Simulation summary

Ga2Se6Zn3 [R3, no. 146], -1% uniaxial strain along [0001]
functional: GGA-PBEsol
theoretical smallest valence-to-conduction band gap at the same k-point: 1.185 eV

O6SbScSr2 [P21/c, no. 14]
functional: r²SCAN
strongest IR peak position: 624 cm^-1
maximum IR mode intensity: 1084 km/mol
IR intensity summed over all modes: 9037 km/mol
highest infrared-active longitudinal optical mode frequency: 757 cm^-1

HgO4PbRb2 [C2, no. 5]
functional: r²SCAN
formation energy per atom: -1.09 eV atom⁻¹

AgAl [P21/m], (001) surface, 6.6 Å film
functional: HSE
remark: doubtful
vacuum work function: 4.21 eV

BaYCuSeS2 [Cmcm], holes
functional: HSE06 with spin–orbit coupling
thermopower at 900 K for a doping level of 1e+18 cm⁻³: 676 μV K⁻¹
thermopower at 900 K for a doping level of 1e+19 cm⁻³: 478 μV K⁻¹
thermopower at 900 K for a doping level of 1e+20 cm⁻³: 288 μV K⁻¹
thermopower at 900 K for a doping level of 1e+21 cm⁻³: 122 μV K⁻¹

ordered Rb0.25K0.5Li0.25H [Cmcm, no. 63]
functional: r²SCAN
EFG Vzz (Rb): -2.02 ×10²¹ V/m²
quadrupole asymmetry parameter for rubidium: 0.73
modulus of the rubidium nuclear quadrupole coupling e²Qq/h: 6.51 MHz
highest-frequency Rb NQR line: 3.54 MHz
EFG Vzz (K): -0.94 ×10²¹ V/m²
quadrupole asymmetry parameter for potassium: 0.97

As2BrO10Y5 [C2/m, no. 12]
functional: r²SCAN
average Bader volume of Y: 12.8 Å^3
average Bader volume of As: 13.8 Å^3
average Bader volume of O: 14.1 Å^3
average Bader volume of Br: 30.1 Å^3

yttrium oxide fluoride [Pnma, no. 62], at 600 K
functional: r²SCAN
lattice thermal conductivity: 4.0 W/m·K
lattice thermal conductivity κ_pure of isotopically pure material: 4.0 W/m·K
κph with boundary scattering for 100 nm grains: 3.4 W/m·K
lattice component of thermal diffusivity: 1.3 mm²/s
volumetric heat capacity at constant volume: 3.02 MJ/(m³ K)
heat-capacity-weighted anharmonic linewidth-to-frequency ratio in percent: 5.5

yttrium disilicide [C2/m, no. 12]
functional: r²SCAN
volume per atom: 19.8 Å³/atom
measured: YSi2 (P6/mmm): volume 17.71 Å³/atom (diffraction)

LuO3Y [Pnma, no. 62]
functional: r²SCAN
formation energy per atom: -3.79 eV atom⁻¹

N2Si5Sr6 [Pmmn, no. 59]
functional: r²SCAN
EFG Vzz (N): 1.61 ×10²¹ V/m²
quadrupole asymmetry parameter for nitrogen: 0.71
modulus of the nitrogen nuclear quadrupole coupling e²Qq/h: 0.795 MHz
highest-frequency N NQR line: 0.737 MHz

C7Hf5Ta2 [C2/m, no. 12], neutral C vacancy (site 4 of 4), 42-atom cell, from the pure elements
functional: GGA-PBEsol
energy of formation: 1.08 eV

Cs4HfSe4 [I-42m]
functional: r2SCAN+rVV10
bulk elastic modulus: 18 GPa

melt-quenched amorphous SiN0.538 (mass density 2.270 g cm⁻³)
functional: r2SCAN+rVV10
remark: a learned potential made the glass
minimum thermal conductivity at 300 K (Cahill-Pohl model): 1.2 W/m·K
high-temperature minimum thermal conductivity (Cahill model): 1.5 W/m·K
P-wave velocity VP: 7.94 km/s
transverse sound speed cT: 4.93 km/s

ordered Ba3Mg0.5Zn0.5 [I4/mmm, no. 139]
functional: r²SCAN
worst-axis ρ0λ: 81.4 ×10⁻¹⁶ Ω m²

KMnCl3·2H2O [P-1, no. 2]
functional: r2SCAN+U
TCW: -0.53 K